Computed values

Task: estimate the r²SCAN result for cubic Tl<sub>4</sub>HgU<sub>3</sub>O<sub>12</sub> (Im-3m).
Answer: volume 16.3 Å³ per atom

Task: estimate the rVV10 result for O1-NiO2 (P-3m1) (-0.8% uniaxial strain along [1-100]) (remark: doubtful: it relaxed to a cell whose proportions differ from the given one's by over 8%).
Answer: volume 9.9 Å³ per atom

Task: estimate the r²SCAN result for tetragonal ordered BeTe<sub>0.5</sub>S<sub>0.5</sub> (I-42d).
Answer: volume 18.2 Å³ per atom

Q: What does GGA-PBEsol give for orthorhombic La<sub>2</sub>PtAl (Amm2)?
A: The volume is 25.9 Å³ per atom.

Q: What does r2SCAN+rVV10 give for triclinic Rb<sub>6</sub>CuZnNb<sub>3</sub>Te<sub>12</sub> (P-1)?
A: The volume is 38.2 Å³ per atom.

Task: estimate the PET-OMat-S (machine-learned potential) result for monoclinic Hf<sub>2</sub>Zr<sub>2</sub>TaNb<sub>3</sub>Sn<sub>4</sub> (C2).
Answer: volume 21.3 Å³ per atom

Measurements on unstrained C6NH6Br3 (P21/m) find a volume of 14.00 Å³/atom (133 K, diffraction).
Task: estimate the rev-vdW-DF2 result for monoclinic C<sub>6</sub>NH<sub>6</sub>Br<sub>3</sub> (P2<sub>1</sub>/m) (-2% biaxial strain in the (001) plane).
Answer: volume 13.6 Å³ per atom

Q: What does MACE-MPA-0 (machine-learned potential) give for rhombohedral WCo<sub>4</sub>NiSi<sub>9</sub> (R3m)?
A: The volume is 13.4 Å³ per atom.

Task: estimate the r²SCAN result for triclinic CoNi<sub>4</sub>Ir (P-1).
Answer: volume 11.3 Å³ per atom

Task: estimate the r²SCAN result for hexagonal Ca<sub>2</sub>Ir<sub>3</sub>Al (P6<sub>3</sub>/mmc).
Answer: volume 17.7 Å³ per atom

Task: estimate the r²SCAN result for cubic Na<sub>3</sub>AsS<sub>4</sub> (I-43m).
Answer: volume 21.9 Å³ per atom

Task: estimate the r²SCAN result for tetragonal Co<sub>8</sub>Ir (I4/mmm).
Answer: volume 11.4 Å³ per atom

Q: What does r²SCAN give for orthorhombic ordered Sr<sub>0.5</sub>Ca<sub>0.5</sub>I<sub>2</sub> (Cmmm)?
A: The volume is 45.9 Å³ per atom.

Task: estimate the BLYP+D3(BJ) result for rhombohedral ZnSiN<sub>2</sub> (R3m) (-0.5% biaxial strain in the (10-10) plane).
Answer: volume 10.6 Å³ per atom

Experimentally, In2O3 (R-3c) has a volume of 12.61 Å³/atom (diffraction).
Task: estimate the r²SCAN result for monoclinic In<sub>2</sub>O<sub>3</sub> (C2/m).
Answer: volume 13.2 Å³ per atom

Q: What does PET-MAD-S 1.6+D3(BJ) (machine-learned potential) give for monoclinic C<sub>2</sub>I<sub>4</sub>O<sub>2</sub>Pt<sub>2</sub> (C2/c)?
A: The volume is 28.2 Å³ per atom.